DFT results

When SiO2(amorphous)/HfO2(largely crystalline) with a layer of 75% Ca–25% W mixed oxide is calculated with r²SCAN with HSE06's opening (remark: a learned potential made the glass), the calculated VBM-to-CBM gap of the slab is 4.159 eV.
When the (21-30) surface plane of Mg6NiTe2 (No. 189) is calculated with r²SCAN+rVV10, the surface energy is 0.49 J m⁻².
When copper dialuminide (110) (I4/mcm) on an aluminum(111) (Fm-3m) substrate is calculated with r²SCAN+rVV10, the work of interfacial separation is 2.03 J m⁻², the shortest interatomic distance across the interface is 2.66 Å and the ΔΦ (CuAl2 relative to Al) is 0.364 eV.
When C5H9NO6S (No. 2) is calculated with r²SCAN+rVV10, the G is 10.6 GPa, the Young modulus is 26.3 GPa, the Poisson's ratio is 0.24, the density ρ is 1.71 g/cc, the bulk modulus B is 13.7 GPa and the universal anisotropy factor A_U is 3.1.
When an erbium atom occupying a barium lattice site (Er_Ba) in Ba2VN3 (No. 64) (8f (0, 0.14, 0.58), growth conditions giving the lowest defect formation energy) is calculated with r²SCAN with HSE06 band edges (remark: further charges may be stable), the ΔH_f (E_F = E_VBM + E_g/2) is 0.39 eV.
When YScRhPd (F-43m) is calculated with DFT (r2SCAN), the D(E_F) is 0.53 per eV per atom.
When V3Ge5 (Pnna) is calculated with DFT (r2SCAN), the V 3d partial density of states at the Fermi level per eV per V atom is 0.83, the Ge 4s partial density of states at the Fermi level per eV per Ge atom is 0.010 and the Ge 4p partial density of states at the Fermi level per eV per Ge atom is 0.13.
We ran r²SCAN+rVV10 on Re3InAs5Te (No. 42) and found that its density ρ is 10.89 g/cc, its decomposition energy (negative if stable) is 170 meV atom⁻¹, its cohesive energy (E_coh) is 4.45 eV atom⁻¹ and its N(E_F) is 0.05 per eV per atom.
When AgCuHgSnS4 (No. 82) is calculated with DFT (r2SCAN), the wavelength of the dip in R(λ) is 500 nm and the reflectance at the dip is 22 %.
We ran DFT (r2SCAN) on trivanadium silicide (No. 121) and found that its maximum integrated spin magnetization within an atomic sphere is 0.19 μ_B and its stabilization energy of the best altermagnetic state over the best competing magnetic state is -0.4 meV per magnetic atom.
We ran DFT (r2SCAN) on M-LiTa3O8 (at a temperature of 300 K) and found that its third-order force as a percentage of the second-order force for classical thermal displacements is 14, its percent of heat-carrying phonon scattering due to four-phonon processes is 9 and its wave-like tunneling share of κ_L in percent is 15.
We ran hybrid DFT (HSE06) on the O 1s core level of cubic pyrochlore yttrium digermanate and found that its core-level binding energy referenced to the VBM is 526.73 eV.
When NaTlAc2Te4 (P2/m) is calculated with r²SCAN+rVV10, the number of electrons in occupied 6s states per Tl atom is 1.9, the centre of gravity of the occupied Tl 6s states with respect to the top of the valence band is -4.38 eV, the number of electrons in occupied 6p states per Tl atom is 1.1, the number of electrons in occupied 6d states per Ac atom is 1.8, the number of electrons in occupied 5f states per Ac atom is 0.4 and the centre of gravity of the occupied Ac 5f states with respect to the top of the valence band is -2.59 eV.
We ran r²SCAN, from the Fermi surface on NaBiInF6 (F-43m) and found that its average plasma frequency ω_p is 2.49 eV.
We ran r²SCAN+rVV10 on InSiTe3 (No. 12) (at a temperature of 300 K) and found that its 50% thermal conductivity accumulation frequency is 26 cm^-1 and its 90% thermal conductivity accumulation frequency is 58 cm^-1.
We ran r²SCAN+rVV10 on Ga4AlSb5 (R3m) (at 600 K) and found that its 50% thermal conductivity accumulation frequency is 37 cm^-1 and its 90% thermal conductivity accumulation frequency is 82 cm^-1.
When BaAmF5 (No. 15) is calculated with DFT (r2SCAN) (remark: One compound that might be among its lowest competing phases, Ba4Am3F17 (structure by analogy, space group P1, with 48 atoms in its primitive cell), went uncalculated, so the energy above the hull may be too low), the energy above the convex hull is 0.0 meV atom⁻¹.
We ran r²SCAN with spin–orbit coupling on γ-trizinc bis(orthophosphate) (No. 14) and found that its magnitude of the valence-band spin splitting is 0.00 meV, its VB spin-splitting coefficient α is 0.00 eV Å, its energy separation of the spin-split conduction bands is 0.00 meV and its k-linear conduction-band spin-splitting coefficient is 0.00 eV Å.
We ran DFT (r2SCAN) on the (10-14) surface plane of B13C2 (No. 166) (top layer 3 B, then 3 B and C and, on the other side, top layer B, then 3 B) and found that its average surface energy of the two slab faces is 2.75 J m⁻² and its isotropic part of the mean tensile surface stress is 0.3 N/m.
We ran r²SCAN+U on Ni2FeNbO6 (No. 146) and found that its density ρ is 5.75 g/cc and its decomposition energy (negative if stable) is 39 meV atom⁻¹.
We ran DFT (r2SCAN) on ScAu5Zn6 (Immm) and found that its V_zz(Sc) is -3.37 ×10²¹ V/m², its EFG asymmetry (Sc) is 0.60, its magnitude of the Sc quadrupole coupling constant is 17.9 MHz and its Sc NQR frequency ν_NQR (highest line) is 3.69 MHz.
When LaTiGe (No. 129) is calculated with DFT (r2SCAN), the highest magnetic moment on any atom is 0.88 μ_B, the J_s is 0.00 T, the magnitude of the spin polarisation P at the Fermi energy is 0.00 % and the energy of the lowest non-ferromagnetic order relative to the ferromagnetic state is -19 meV per magnetic atom.
We ran PET-OMat-S (machine-learned potential) on SrZrSeO6 (No. 149) and found that its atomic volume is 14.4 Å^3/atom.
We ran PET-OMAD-S (machine-learned potential) on Sc2O3 (Pbca) (+2.4% biaxial strain in the (100) plane) and found that its atomic volume is 11.6 Å^3/atom. Experimentally, unstrained Sc2O3 (Ia-3) has a volume of 11.89 Å³/atom (296 K, diffraction).
When a cobalt atom occupying a germanium lattice site (Co_Ge) in beta-germanium(IV) sulfide (No. 14) (on the 4e position, fractional coordinates 0.33, 0.15, 0.72) is calculated with r²SCAN+rVV10 with HSE06 band edges, the no-phonon line energy for electron trapping by the defect in charge state 0 is 2.07 eV, the mean energy of the phonons coupled to electron capture by a center of charge 0 is 37 meV and the vertical emission energy for radiative electron capture by the 0 state is 1.54 eV.
We ran DFT (r2SCAN) on Na2NiO2 (Immm) (-1.5% biaxial strain in the (100) plane) and found that its longest center-to-vertex distance in the Na coordination polyhedron is 2.275 Å and its (100) out-of-plane strain is 0.437 %.
When Y5Cu4Al (No. 123) is calculated with DFT-PBEsol, the atomic volume is 20.6 Å^3/atom.
We ran HSE06+D3 on a sheet of V2O5 (C2/m) (1 layer) and found that its cleaving energy is 0.33 J m⁻².
We ran DFT (r2SCAN) on TaW6Ru (No. 123) and found that its mean density of states in a window of roughly ±0.2 eV centred on E_F is 0.660 states/eV per atom.
When CaMg3Zn8 (No. 160) is calculated with DFT (r2SCAN), the wavelength of the dip in R(λ) is 620 nm and the reflectance at the dip is 74 %.
We ran DFT (r2SCAN) on Zn3P2S8 (P-4n2) (remark: signs depend on the cell's orientation) and found that its electronic term of the EO tensor element r13 is -2.45 pm/V and its electronic term of the EO tensor element r51 is -2.37 pm/V.
When CaZn3In (No. 107) ((100) biaxial strain, ε_∥ = +2%, ε_⊥ = 0) is calculated with DFT (r2SCAN), the calculated bandgap energy is 0.00 eV.